Calculated properties

compound  symmetry  case  experiment  method  remark  result
LiFeF₆  P312  in the LiRuF₆ lattice  -  r2SCAN  -  lowest ω_opt(Γ) (< 0 if imaginary) 112.9 1/cm
CaSn4Te5  R-3m  -  -  r²SCAN+rVV10  -  compression modulus 46 GPa
V2WSiGe5  P1  -3.6% uniaxial strain along [010], other dimensions held  -  r2SCAN  doubtful  energy relative to the unstrained structure 19.97 meV per atom
CsZr6C4Sb3  R-3m  -  -  r2SCAN  the magnetic order is undecided  maximum atomic magnetic moment μ_max 0.08 Bohr magnetons; magnetization 0.04 T; absolute DOS spin polarization at EF 21 %
cobalt dioxide (CoO₂)  Pnnm  -  -  r²SCAN+U  -  ρλ along the worst axis 786 ×10⁻¹⁶ Ω m²; current spin polarization -100 %
Nb6VW2  C2/m  -  -  r2SCAN  -  Nb 4d orbital occupancy per atom 4.3; band center ε_4d − EF of occupied Nb states -1.83 eV; V 3d orbital occupancy per atom 3.8; band center ε_3d − EF of occupied V states -1.34 eV; W 5d orbital occupancy per atom 5.0; band center ε_5d − EF of occupied W states -1.94 eV
Al₀.₆Si₀.₃₂B₀.₀₈O₀.₆₆₄N₀.₆₆₄ glass  -  -  -  r2SCAN  a learned potential made the glass  DC dielectric constant 7.754
ZrPtSi  F-43m  -  ZrPtSi (Pnma): volume = 16.17 Å³/atom (295 K, diffraction)  PBEsol  -  atomic volume 18.6 Å^3/atom